We ran r²SCAN on tetragonal CdGeK2S4 in I-4 and found that its calculated band gap Eg is 2.78 eV.
We ran HSE on tetragonal BiIn3Pd12 in P4/mmm and found that its calculated band gap Eg is 0.00 eV.
We ran HSE on a substitutionally disordered alloy of SrAg0.25Cu0.75As in P63/mmc and found that its calculated band gap Eg is 0.67 eV.
When rhombohedral GeNa2S4Sr in R3c is calculated with HSE, the calculated band gap Eg is 3.82 eV. Experimentally, it has a band gap of 3.8 eV (powder, optical absorption edge).
When monoclinic LaO3Pt in C2/m is calculated with HSE, the calculated band gap Eg is 2.47 eV.
When orthorhombic Mo2Te8TiW in Pmm2 (P = 2 GPa) is calculated with vdW-DF-cx, the calculated band gap Eg is 0.00 eV.
We ran HSE on rhombohedral F6HgNi in R-3 and found that its calculated band gap Eg is 3.35 eV.
When rhombohedral Ba3O6Se in R-3 is calculated with HSE, the calculated band gap Eg is 4.67 eV.
When triclinic O10Si3SrY2 in P-1 is calculated with r²SCAN, the calculated band gap Eg is 5.75 eV.
When triclinic LiS in P-1 is calculated with HSE, the calculated band gap Eg is 2.70 eV.
We ran SG4 on trigonal BaLaP2Pd2 in P-3m1 and found that its calculated band gap Eg is 0.00 eV.
We ran GGA-PBEsol on a hexagonal Ag6CaY2(10-10) slab in P6/mmm (slab thickness = 7.0 Å) and found that its calculated band gap Eg is 0.00 eV.
When monoclinic Hf5In2Rh8Ti in P2/m is calculated with GGA-PBEsol, the calculated band gap Eg is 0.00 eV.
We ran DD-RSH-CAM on Ruddlesden-Popper Ba2O4Sn (+0.5% [001] uniaxial strain) and found that its calculated band gap Eg is 5.58 eV.
We ran HSE on a substitutionally disordered alloy of CuIn0.5B0.5S2 in I-42d and found that its calculated band gap Eg is 2.10 eV.
We ran r²SCAN on monoclinic Cu2Pd in C2/m (uniaxial [100] strain of +2.4%, laterally clamped) and found that its calculated band gap Eg is 0.00 eV.
When triclinic Br2F4Rb2Ru in P-1 is calculated with HSE, the calculated band gap Eg is 2.13 eV.
When monoclinic AgKO8Ru2 in C2/m is calculated with HSE, the calculated band gap Eg is 0.24 eV.
We ran GGA-PBEsol on rhombohedral PdPt3Se8 in R-3 (under biaxial strain of +1.6% in the (0001) plane) and found that its calculated band gap Eg is 0.00 eV.
We ran HSE on triclinic C10H13Cl2NO4 in P-1 and found that its calculated band gap Eg is 2.24 eV.
We ran HSE on monoclinic Cu(IO3)2·2H2O in P21/c and found that its calculated band gap Eg is 4.04 eV.
We ran HSE on In3AsP2 in Cc and found that its calculated band gap Eg is 1.02 eV.
We ran HSE on FeCrO2Br2 in Pmm2 and found that its calculated band gap Eg is 2.26 eV.
When the (100) surface of Cd3SnSe4 in I-42m (15.6 Å film) is calculated with GGA-PBEsol (remark: doubtful: the gap is so narrow that the bands may be crossed or inverted), the calculated band gap Eg is 0.03 eV.
We ran HSE on Mn2GeCl6 in C2/m (spins up-down-up-down) and found that its calculated band gap Eg is 4.70 eV.
When BaZnVF7 in P21/c is calculated with HSE, the calculated band gap Eg is 3.60 eV.
When tetragonal Li2O7Os2Sr in I4/mmm is calculated with HSE, the calculated band gap Eg is 2.03 eV.
When monoclinic MnPd4Pt in C2/m (under biaxial strain of +1% in the (001) plane) is calculated with r²SCAN, the calculated band gap Eg is 0.00 eV.
When monoclinic Hf3SeTe2 in C2/m (cell parameters taken from Ti3Te2Se) is calculated with rev-vdW-DF2, the calculated band gap Eg is 0.00 eV.
When the (100) surface of Ta8Nb3 in C2/m (7.7 Å film) is calculated with HISS, the calculated band gap Eg is 0.00 eV.
When orthorhombic ClF2Pr in Pnma is calculated with r²SCAN+rVV10 (remark: 4f levels left out), the calculated band gap Eg is 5.50 eV.
When trigonal Br6CeInSr in P-31c is calculated with HSE, the calculated band gap Eg is 3.90 eV.